Computed values

- orthorhombic Sr3Ir (#63): r²SCAN+rVV10 real part of the relative permittivity at 633 nm -1.8, optical dielectric constant (imaginary part, 633 nm) 13
- rhombohedral TlYCl6 (#148): r²SCAN+rVV10 m* of holes parallel to the (001) plane 5.7 m₀, m*h,∥c 2.6 m₀
- CoTi3Sn2(PO4)6 (P1): HSE06 theoretical electronic band gap 3.2 eV
- Pb5O4(SO4) (P21/c), self-trapped hole: r2SCAN energy gain of the trapped state over the delocalized state 0.41 eV, level position above the VBM 1.48 eV, lattice deformation energy 1.07 eV, activation energy for hopping 0.28 eV
- monoclinic Ag2Sc2PuS6 (#12): r2SCAN hole effective mass mh* at 18° to the [101] axis 0.82 m₀, hole effective mass mh* at 17° to the [10−1] axis 1.1 m₀, hole effective mass along [010] 2.8 m₀
- CsCl-type ZrRu: optB86b-vdW magnetic moment per atom 0.0 Bohr magnetons per atom
- hexagonal AuCoO2 (#194), -0.75% strain applied along the [0001] axis: r2SCAN average volume per atom 11 Å³/atom
- Cr4SbSe8 (R-3m), Cl substituting for Se (3-fold site), 1 in 16: PBEsol+DMFT largest screened d-shell local moment in the paramagnetic phase 3.402 Bohr magnetons, max. instantaneous d moment 3.612 Bohr magnetons
- tetradymite-type Sb2Te2Se: MS2 cell parameter a 4.194 Å, c-axis length 30.045 Å; vs measured: a = 4.178, c = 29.896 Å (rhombohedral tetradymite, 300 K, hexagonal setting, powder XRD)
- ZrVFe (Imma): r2SCAN average volume per atom 16 Å³/atom
- rhombohedral RaSrBiAt (#160): r²SCAN+rVV10 ΔEf -1.4 eV/atom
- RbAuP (Cmce): r²SCAN+rVV10 E_above_hull 0.0 meV per atom, cohesive energy 3.27 eV/atom, mass density 6.29 g cm⁻³, formation energy E_f calculated with spin–orbit coupling (SOC) -0.535 eV/atom
- tetragonal Y2Ni3RuGe4 (#115): r2SCAN Y-site Vzz -1.16 ×10²¹ V/m², EFG asymmetry parameter η at the Y site 0.89, Ru-site Vzz -2.06 ×10²¹ V/m², EFG asymmetry parameter η at the Ru site 0.00, modulus of the ruthenium nuclear quadrupole coupling e²Qq/h 22.9 MHz, highest nuclear quadrupole resonance frequency of ruthenium 6.88 MHz
- brownmillerite Sr2In2O5 (#46): r2SCAN mean phonon frequency ⟨ω⟩ for Sr atoms 134 cm-1, mean phonon frequency ⟨ω⟩ for In atoms 175 cm-1, mean phonon frequency ⟨ω⟩ for O atoms 368 cm-1
- YPd4CuSn2 (R-3m): r2SCAN real part of the relative permittivity at 633 nm -5.4, optical dielectric constant (imaginary part, 633 nm) 9.5
- tetragonal V4MoRh5 (#123): r²SCAN+SOC average DOS within approximately ±0.4 eV of the Fermi level 0.968 states/eV per atom
- maricite NaMnPO4 (Pnma): r²SCAN+U and HSE06 optical dielectric constant 2.79, ionic part of the relative permittivity 12.4, refractive index n 1.67, n_max − n_min 0.016, sub-bandgap reflectance 0.063, electronic part of the polarisability (αel) 7.14 Å³ per formula unit; vs measured: refractive index 1.684 (natrophilite, single crystal, at 589 nm, greatest principal value, natural mineral, minor Fe for Mn)
- monoclinic Zn2CrTa2O8 (#15): r²SCAN+U density of states effective mass for electrons 3.6 m₀, Nc at 300 K 1.7e+20 cm^-3, energy difference from the first conduction band to the next with the same spin 0.28 eV, mh* 17 m₀, mh* (DOS) 11 m₀, hole effective density of states (Nv) at 300 K 8.6e+20 cm^-3
- tetragonal Ba2Nb5O9 (#123): the RPA on formation and cohesion (on r²SCAN's orbitals) cohesive energy E_coh from ACFDT-RPA 6.54 eV/atom, RPA-calculated E_form -2.76 eV/atom
- rhombohedral Ho6NpO12 (#148): r2SCAN mass density 9.04 g cm⁻³, signed distance to the hull of all other phases (positive above) -64 meV per atom
- monoclinic Ba5CaTe6 (#12), T/K = 600: r²SCAN+rVV10 median MFP of heat-carrying phonons 15 nm, median speed of heat-carrying phonons 1.6 km/s, median lifetime of the phonons responsible for heat conduction 7.9 ps
- orthorhombic Mg6Ag5In (#71): r2SCAN Fermi-level DOS projected onto Ag 4d orbitals (per eV per Ag atom) 0.024, Fermi-level DOS projected onto In 5s orbitals (per eV per In atom) 0.073, Fermi-level DOS projected onto In 5p orbitals (per eV per In atom) 0.45
- monoclinic CoPd3Ge4 (#6): r2SCAN mean atoms-in-molecules (AIM) charge on Co -0.02 e, mean atoms-in-molecules (AIM) charge on Pd -0.39 e, mean atoms-in-molecules (AIM) charge on Ge 0.30 e
- monoclinic CsFeI3 (#15): r²SCAN+U+rVV10 density of states effective mass for electrons 4.6 m₀, Nc at 300 K 2.5e+20 cm^-3, energy difference from the first conduction band to the next with the same spin 0.00 eV, mh* 1.8 m₀, mh* (DOS) 2.8 m₀, hole effective density of states (Nv) at 300 K 1.2e+20 cm^-3